Computed values

PBEsol on HSE06 bands + spin-orbit coupling run on YScAlN3 (space group P3m1) finished: electron mobility averaged over all directions at 300 K = 496.6 cm² V⁻¹ s⁻¹, electron mobility perpendicular to the c axis at 300 K = 498.7 cm² V⁻¹ s⁻¹, electron mobility (∥ c, 300 K) = 492.3 cm² V⁻¹ s⁻¹, isotropically averaged hole mobility (T = 300 K) = 308.2 cm² V⁻¹ s⁻¹, hole mobility perpendicular to the c axis at 300 K = 207.5 cm² V⁻¹ s⁻¹, mobility of holes in the c direction at 300 K = 509.5 cm² V⁻¹ s⁻¹
r²SCAN+rVV10 run on Ba2HgAs2 (space group #139) finished: density = 5.59 g/cm^3, energy relative to competing phases = 72 meV per atom, energy of cohesion = 3.28 eV per atom
DFT-PBEsol run on cubic boron arsenide (space group #216), +1.5% (001) biaxial strain finished: volume per atom = 14 Å³ per atom [experimental value: unstrained BAs (F-43m): volume 13.63 Å³/atom (diffraction)]
DFT-r2SCAN run on MoNiBe (space group #63) finished: ΔHf = -0.2 eV per atom
the free ion's multiplets run on NaEuMo2O8 (space group P-3m1) finished: free-ion μ_eff of the f ion at 300 K = 3.1 μB
DFT-r2SCAN run on BaCdC8 (space group #47) finished: ΔHf = 0.0 eV per atom
optB86b-vdW run on LuTiO3Cl (space group C2/m) finished: calculated electronic band gap = 3.2 eV
DFT-r2SCAN run on Sr2TaTcO6 (space group #225) finished: density = 7.14 g/cm^3, energy relative to competing phases = 56 meV per atom, energy of cohesion = 6.34 eV per atom, D(EF) = 0.14 per eV per atom